We ran DFT-PBEsol on HfPtSi (F-43m) and found that its hole mass (harmonic mean over directions) is 0.425 m_e, its shear modulus (Hill average) is 70.26 GPa, its Young's modulus (Hill average) is 185.9 GPa, its elastic constant C11 is 245.8 GPa and its elastic constant C12 is 139.0 GPa.
When Ag3Ba2P3Sr (P-62m) is calculated with HSEsol, the net moment is 0.0 μB per atom.
When CuIr (P-3m1) is calculated with DFT-PBEsol, the elastic Debye temperature is 367.1 K.
When LuCCl (C2/m) (compare: mixture) is calculated with RPBE, the band gap in RPBE is 0.00 eV.
When MgCN2 (R-3m) is calculated with DFT-r2SCAN, the density-of-states mass of the electrons is 2.225 mₑ, the electron mass in the lightest direction is 0.758 mₑ, the electron mass in the heaviest direction is 1.082 mₑ, the least vertical distance from the electrons' band to the next, near its edge is 3.38 eV, the density-of-states mass of the holes is 3.29 mₑ and the hole mass in the lightest direction is 1.428 mₑ.
We ran DFT-PBEsol on D022 Al3Ti and found that its phonon-limited resistivity at 300 K along the best direction is 9.69 μΩ cm, its ratio of the highest to the lowest resistivity by direction is 1.08, its phonon-limited resistivity at 77 K by Ziman's formula is 0.71 μΩ cm, its rise of the phonon-limited resistivity with temperature at 300 K is 0.416 % per K, its Drude lifetime of the electrons at 300 K is 27.2 fs and its plasma energy in PBEsol is 4.25 eV.
We ran HSE06@PBE on SiS2 (P3221) and found that its calculated band gap is 3.3 eV.
We ran DFT-PBEsol on TiTaNbAl5 (P4/mmm) and found that its lowest optical phonon at the zone centre (negative if imaginary) is 136.1 cm⁻¹.
When ScMgAu4 (P4/mmm) is calculated with DFT-r2SCAN, the density is 13.15 g/cm³, the energy above competing phases is 28 meV/atom, the cohesive energy is 3.88 eV/atom and the states at Fermi level is 0.44 per eV per atom.
We ran DFT-r2SCAN on O4TiW (100) (Pmn21) (5.7 Å film) and found that its calculated band gap is 0.4 eV.
We ran DFT-PBE on As2CaZn2 (P-3m1) and found that its hole mass (harmonic mean over directions) is 0.145 m_e.
When HgAsSe2 (R-3m) is calculated with PET-OMat-S (machine-learned potential), the lowest optical phonon at the zone centre (negative if imaginary) is 52.10 cm⁻¹.
When GeS4Sr2 (P21/m) is calculated with r2SCAN+rVV10, the mean electron mass is 0.99 electron masses.
When ordered AlP0.6As0.4 (I-4m2) is calculated with DFT-PBE, the static permittivity is 11.
When Al3As2P (P3m1) (-2% biaxial strain in the (10-10) plane) is calculated with DFT-r2SCAN, the mean electron mass is 0.32 electron masses.
We ran DFT-r2SCAN on Ca5La4Pd6 (R3) and found that its calculated band gap is 0.0 eV.
When GeMgN2 (P3m1) is calculated with DFT-PBEsol, the elastic constant C33 is 276.8 GPa, the elastic constant C44 is 54.61 GPa, the Poisson's ratio (Hill average) is 0.279, the longitudinal speed of sound in a polycrystal is 7.340 km/s, the transverse speed of sound in a polycrystal is 4.066 km/s and the elastic Debye temperature is 589.5 K.
When F6SbTl (R-3) is calculated with G0W0 with spin-orbit coupling, the calculated band gap is 8.2 eV.
When Li2BAsO4 (Pc) is calculated with DFT-PBEsol, the net moment is 0.0 μB per atom.
We ran DFT-PBEsol on AuGeSc (P63mc) (-4.5% biaxial strain in the (0001) plane, other dimensions held) (remark: doubtful) and found that its resistivity at 300 K is 59 μΩ cm. In experiments on unstrained AuGeSc (P63mc), the resistivity is 60 μΩ cm (polycrystal, 300 K).
When wurtzite BP (P63mc) (-2.4% biaxial strain in the (11-20) plane) is calculated with WC, the energy relative to the unstrained cell is 20.82 meV/atom and the mean in-plane stress, positive in tension is -11.93 GPa.
When WMoIrPt (Pmm2) is calculated with DFT-PBE, the energy of formation is -0.3 eV per atom.
We ran DFT-r2SCAN on P2O5 (Fdd2) and found that its hole self-trapping energy is 1.31 eV and its depth of the self-trapped hole's level is 2.97 eV.
When B4LaOs4 (P42/n) is calculated with r2SCAN+rVV10, the density is 13.55 g/cm³, the energy above competing phases is -34 meV/atom, the cohesive energy is 7.51 eV/atom and the states at Fermi level is 0.68 per eV per atom.
We ran DFT-r2SCAN on Li2PtSi (P63/mmc) and found that its share of sunlight that a flat surface absorbs is 34 %, its plasmonic quality −ε1/ε2 at 633 nm is 1.32, its reflectance at 633 nm is 56 %, its transmittance of daylight through a film 10 nm thick is 49 %, its contrast of the reflectance between polarisations at 633 nm is 70 points and its ratio of the second-greatest to the greatest of the three principal plasma energies is 1.
When CsKTeS2 (Cmc21) is calculated with r2SCAN+rVV10, the volume is 32 Å³ per atom.
We ran DFT-r2SCAN on CoFeO4V (Cm) (remark: the magnetic order is undecided) and found that its net moment is 0.0 μB per atom.
When Al2NP (R3m) (-0.8% biaxial strain in the (0001) plane) is calculated with PBE+D3(BJ), the volume is 15 Å³ per atom.
When MoTa2Tc (Fm-3m) is calculated with DFT (LDA), the reflectance at 58.4 nm by TDDFT is 28.5 %, the reflectance at 30.4 nm by TDDFT is 4.47 %, the depth of absorption at 58.4 nm by TDDFT is 7.2 nm and the depth of absorption at 30.4 nm by TDDFT is 5.5 nm.
We ran DFT-PBEsol on wolframite-type ScTaO4 (P2/c) and found that its volume is 12 Å³ per atom.
When AlAs2LiMn (P-4m2) is calculated with DFT-r2SCAN, the largest atomic moment is 4.19 μB, the magnetisation is 0.00 T and the lead of parallel spins over the best other order is -109.4 meV per magnetic atom.
When Cl3Dy (Cmcm) is calculated with r2SCAN+rVV10, the volume is 23 Å³ per atom. As measured, it has a volume of 23.97 Å³/atom (diffraction).